{"formula": "FeAs4", "sg": "#15", "xc": "r2SCAN meta-GGA", "volume [Å³/atom]": 18}
{"formula": "zincblende Si0.5Ge0.5", "sg": "#216", "xc": "OFR2", "volume [Å³/atom]": 21}
{"formula": "Ti4NiAg", "sg": "P4/mmm", "case": "+1% biaxial strain in the (110) plane", "xc": "r2SCAN meta-GGA", "volume [Å³/atom]": 16}
{"formula": "BaSr2Ag9", "sg": "#166", "xc": "r2SCAN meta-GGA", "volume [Å³/atom]": 23}
{"formula": "Y4CuAg3", "sg": "#123", "xc": "r2SCAN meta-GGA", "volume [Å³/atom]": 23}
{"formula": "InSbTeSe2", "sg": "#160", "xc": "r2SCAN meta-GGA", "volume [Å³/atom]": 29}
{"formula": "Fe2Ir", "sg": "C2/m", "xc": "MACE-MPA-0 (machine-learned potential)", "volume [Å³/atom]": 13}
{"formula": "HfMnAu4", "sg": "#12", "xc": "r2SCAN+rVV10", "volume [Å³/atom]": 17}
{"formula": "NpNi2Ge2", "sg": "I4/mmm", "xc": "r2SCAN meta-GGA", "volume [Å³/atom]": 16}
{"formula": "Na3LiHf2Se6", "sg": "#12", "xc": "r2SCAN meta-GGA", "volume [Å³/atom]": 23}
{"formula": "MgCd4S5", "sg": "I-4m2", "xc": "DFT (PBEsol)", "volume [Å³/atom]": 24}
{"formula": "Cs3SbS4", "sg": "#62", "lab value": "volume = 36.21 Å³/atom (298 K, diffraction)", "xc": "r2SCAN+rVV10", "volume [Å³/atom]": 36}
{"formula": "La2Cu2Zn", "sg": "#71", "xc": "DFT (PBEsol)", "volume [Å³/atom]": 21}
{"formula": "Ag2VPO6", "sg": "#12", "lab value": "volume = 12.33 Å³/atom (diffraction)", "xc": "DFT (PBEsol)", "volume [Å³/atom]": 12}
{"formula": "Ba6SrIn2", "sg": "#12", "xc": "r2SCAN meta-GGA", "volume [Å³/atom]": 51}
{"formula": "BaCu2Al", "sg": "P63/mmc", "xc": "r2SCAN meta-GGA", "volume [Å³/atom]": 23}
{"formula": "Fe15Rh", "sg": "#221", "xc": "r2SCAN meta-GGA", "volume [Å³/atom]": 12}
{"formula": "Sc2HfRu3Ge3", "sg": "#38", "xc": "r2SCAN meta-GGA", "volume [Å³/atom]": 16}
{"formula": "SnGeSTe", "sg": "#8", "xc": "DFT (PBEsol)", "volume [Å³/atom]": 25}
{"formula": "Ti4RhPd", "sg": "P4/mmm", "xc": "DFT (PBEsol)", "volume [Å³/atom]": 15}
{"formula": "Rb3Cu2NiCl9", "sg": "P-3m1", "xc": "r2SCAN+U", "volume [Å³/atom]": 23}
{"formula": "InGaAlSb3", "sg": "Imm2", "xc": "r2SCAN+rVV10", "volume [Å³/atom]": 31}
{"formula": "SrCaGa", "sg": "#129", "xc": "r2SCAN+D3(BJ)", "volume [Å³/atom]": 33}
{"formula": "Ti3Co2Au", "sg": "#123", "xc": "r2SCAN meta-GGA", "volume [Å³/atom]": 15}